Compound & Symmetry & System & Functional & Mean atomic volume [Å^3/atom] & lab value \\
\hline
H$_4$GeNCl$_3$ & R3, No. 146 & P = 2 GPa & PBEsol+D3(BJ) & 15 & - \\
UCuP$_2$ & P4/nmm, No. 129 & - & PET-OMat-S (machine-learned potential) & 17 & - \\
Ag$_2$Zn$_2$AlGaTe$_6$ & P1, No. 1 & P = 1.5 GPa & PET-MAD-S 1.6 (machine-learned potential) & 29 & - \\
TiMoNbC$_3$ & C2, No. 5 & - & r2SCAN & 11 & - \\
PdAuSb$_4$ & P4/mmm, No. 123 & - & MS-B86bl & 25 & - \\
Mg$_2$Zr$_2$Ir$_3$ & R$\bar{3}$m, No. 166 & - & r2SCAN & 18 & - \\
Ba$_2$CaZn$_3$F$_{12}$ & R$\bar{3}$m, No. 166 & - & r2SCAN & 14 & - \\
TiNi$_5$ & Cmmm, No. 65 & - & PET-OMat-S (machine-learned potential) & 11 & - \\
CaPd$_4$Si$_3$ & P4/mmm, No. 123 & - & r2SCAN & 17 & - \\
TiMoN & Pmn21 & - & LDA & 12 & - \\
Pt & Fm$\bar{3}$m, No. 225 & - & r²SCAN+SOC & 15 & volume 15.09 Å³/atom (diffraction) \\
Ba2Sr2CaTi5O15 & Pm & - & r2SCAN & 12 & - \\
Sr3Ca2Pt2 & C2/m & - & r2SCAN & 33 & - \\
Sr$_2$As$_6$O$_{11}$ & P1, No. 1 & - & r2SCAN & 16 & - \\
InAl$_3$SbAs$_3$ & Pmm2, No. 25 & - & r2SCAN & 26 & - \\
Hf$_3$NbO & Pm$\bar{3}$m, No. 221 & - & r2SCAN & 17 & - \\